First-principles data

With LDA (VWN), we obtain for a freestanding sheet of ordered Sn$_{0.5}$Ge$_{0.5}$S$_2$ (space group P2/m) (1L) (remark: doubtful: it includes the strain energy of another functional's geometry) an energy of cleavage of 0.18 J m⁻².

With r2SCAN, we obtain for Gd2 Lu1 S6 Sc1 (space group P2$_1$/c) a formation energy per atom of -2.31 eV per atom.

With r2SCAN+rVV10, we obtain for Na4 Te20 Tl15 (space group I4) a formation energy per atom of -0.33 eV per atom.

With LDA, we obtain for C1 Mg1 N2 (space group R$\bar{3}$m) a 1/α at 30.4 nm (TDDFT) of 38.9 nm, a 1/α at 58.4 nm (TDDFT) of 10.8 nm, a reflectance at a wavelength of 30.4 nm from time-dependent density functional theory of 0.42 % and a reflectance at a wavelength of 58.4 nm from time-dependent density functional theory of 12.3 %.

With r2SCAN, we obtain for Th2Co9Ni8 (space group R-3m) a largest local moment of 1.83 μB, a saturation magnetisation μ_0M_s of 0.85 T, an absolute value of the spin polarization at E$_F$ of 49 % and an energy of the lowest non-ferromagnetic order relative to the ferromagnetic state of 21 meV per magnetic atom.

With HSE06, we obtain for Cl5 Ta3 Te2 (space group P$\bar{1}$) a theoretical energy band gap of 0.38 eV.

With PBEsol, we obtain for C2 Hf1 Si1 (space group P6$_3$mc) an average volume per atom of 13.0 Å³ per atom.

Calculations on NaCl-type CsF with PET-OMAD-S (machine-learned potential) yield an average volume per atom of 26.3 Å³ per atom. Measurements on it find a volume of 27.11 Å³/atom (diffraction).

With r2SCAN, we obtain for C2 Hf2 N1 Nb1 (space group P3m1) a theoretical energy band gap of 0.00 eV.

With HSE06, we obtain for I3 In1 Sn1 (space group Cmcm) a theoretical energy band gap of 2.10 eV.

With r2SCAN, we obtain for Na3LiIrO4 (space group P-1) a crystallographic density D$_x$ of 4.71 g/cm^3, a formation energy with respect to competing phases of 42 meV/atom and a cohesive energy (E$_{coh}$) of 4.07 eV per atom.

Calculations on Bi1 Li1 Sr1 (space group P6$_3$/mmc) with HSE06 yield a theoretical energy band gap of 1.18 eV.

With r2SCAN, we obtain for Cl2 Cu1 Mg2 O2 (space group I4/mmm) a formation energy per atom of -1.65 eV per atom.

With PBEsol, we obtain for a Sb dopant on a Sn site in AuCu3-type LaSn$_3$ (substitution level 1/24) an energy of substitution of -0.04 eV.

With Stillinger-Weber (force field), we obtain for zinc-blende CdTe (space group F-43m) (-0.5% uniaxial strain along [001]) a strain-induced change in total energy of 0.087 meV/atom and a uniaxial tensile stress (negative in compression) of -0.161 GPa.

With r2SCAN, we obtain for MoWC2 (space group Pmm2) (1 + 1 superlattice) an electron-phonon resistivity at 300 K of 10.8 uOhm cm.